With r²SCAN, we obtain for RaGaGe3H in R3m an enthalpy of formation of -0.27 eV/atom.
Calculations on ordered CuI0.5Cl0.5 in P-4m2 with PET-OMAD-S (machine-learned potential) yield a Voigt–Reuss–Hill shear modulus of 13.62 GPa, a modulus of elasticity (Hill average) of 37.68 GPa, an ω_max(Γ) of the simulation cell of 213.5 cm⁻¹, a Poisson's ratio νH in the Hill approximation of 0.383, a longitudinal wave velocity of the polycrystalline aggregate of 3.650 km s⁻¹ and a vt (polycrystal) of 1.589 km s⁻¹.
With r²SCAN, we obtain for Sn substituting for P (next to 3 Al and 1 In) in InAl3P2As2 in Pm (under +2.4% of biaxial strain in the (001) plane ({0001} on the underlying hexagonal axes), 1 in 8) a maximum spin magnetic moment on a single atom of 0.203 Bohr magnetons.
With isotropic Eliashberg theory in PBEsol, we obtain for CoCu2Be2 in I4/mmm an isotropic Migdal–Eliashberg critical temperature of 0.0 K.
With HSE, we obtain for KBiO2 in Cm a calculated smallest valence-to-conduction band separation at the same k-point of 3.06 eV.
With GGA-PBE, we obtain for germanium(IV) oxide (GeO2) in P4_2/mnm (constrained to the OsO2 lattice) (remark: without LO-TO splitting) a highest-frequency Γ mode without LO–TO splitting of 685 cm⁻¹. As measured, unstrained GeO2 (rutile, P42/mnm) has a highest zone-centre phonon of 870 cm⁻¹ (B2g Raman).
Calculations on YLuO3 in R32 with r2SCANh yield a calculated Eg (direct) of 5.736 eV.
With GGA-PBEsol, we obtain for BN in F-43m (-3% uniaxial strain along [110]) a lowest zone-center optical phonon frequency (negative if imaginary) of 1043 cm⁻¹, a direction-averaged lattice contribution to the thermal conductivity at 300 K of 944.5 W/m-K and a mean κ_lat of the monoisotopic crystal at T = 300 K of 1950 W/m-K. Experimentally, unstrained BN (cubic, F-43m) has a thermal conductivity of 6 W/(cm K) (polycrystal).
Calculations on ordered AlAs0.5Sb0.5 in R3m ((10-10)-plane biaxial strain: +2.4%, cell clamped out of plane) with GGA-PBE (remark: doubtful: the gap is so narrow that the bands may be crossed or inverted) yield a calculated VBM–CBM gap of 0.09 eV.
With r²SCAN, we obtain for RbTeO3 in R3m a magnetic moment per atom of 0.00 μ_B/atom.
With PBE0@PBE, we obtain for a (001) slab of silicon(IV) oxide (SiO2) (t ≈ 9 Å, outermost O atoms replaced with S) a calculated VBM–CBM gap of 4.96 eV.
Calculations on PtCu3 in Pm-3m with r²SCAN yield a lowest zone-center optical phonon frequency (negative if imaginary) of 138.7 cm⁻¹.
Calculations on ordered Na0.5Li0.5NO3 in R-3 with GGA-PBE yield a cell volume per atom of 11.5 Å³ per atom.
Calculations on NaMgGe in P4/nmm with r²SCAN yield an intraband plasma frequency ωp (isotropic average) of 3.884 eV, a basal-plane Drude plasma energy ħω_p of 4.538 eV, a Drude plasma frequency for light polarized along c of 2.016 eV, a directionally averaged resistivity–mean free path product of 19.07 10⁻¹⁶ Ω m², an in-plane ρ0 × λ (⊥ c) of 14.55 10⁻¹⁶ Ω m² and a (ρλ)_c of 50.38 10⁻¹⁶ Ω m².
With r²SCAN, we obtain for SrRhH3 in Pm-3m a magnetic moment per atom of 0.00 μ_B/atom.
With r²SCAN, we obtain for MnIr5Zn3Sn in R3m a bulk modulus B of 223 GPa.
With r2SCAN+rVV10, we obtain for lanthanum tetrahydride (LaH4) in I4/mmm a maximum directional plasma frequency ωp,max of 6.68 eV and a plasma frequency anisotropy (ωp,max − ωp,min) of 2.95 eV.
With r2SCAN+rVV10, we obtain for ordered ZnI1.5Br0.5 in C2 an enthalpy of formation of -0.75 eV/atom.
With r2SCAN linear response, mean field, we obtain for LuMn2Te5 in P4/nmm (transition: Néel) a linear-response MFA antiferromagnetic transition temperature T_N of 1034 K.
With GGA-PBEsol, we obtain for MoAl5 in P6_322 (remark: without LO-TO splitting) a highest-frequency Γ mode without LO–TO splitting of 410 cm⁻¹.
With GGA-PBEsol, we obtain for rock-salt YSb in Fm-3m a unit-cell parameter a of 6.118 Å, a ρ_calc of 6.110 g/cm³ and an average nearest-neighbor distance of 3.059 Å. Experiment gives it a = 6.165 Å (diffraction) and a density of 5.97 g/cm³ (cubic).
Calculations on Hf3PdAu2Al3 in R3m (without spin polarization) with r²SCAN yield a cell volume per atom of 19.0 Å³ per atom.
With r²SCAN, we obtain for AgCo3CrSe5 in R3m an enthalpy of formation of -0.39 eV/atom.
Calculations on hexagonal barium metatitanate with HSE yield a calculated VBM–CBM gap of 3.31 eV. In the lab, BaTiO3 (P4mm) shows a band gap of 3.4 eV.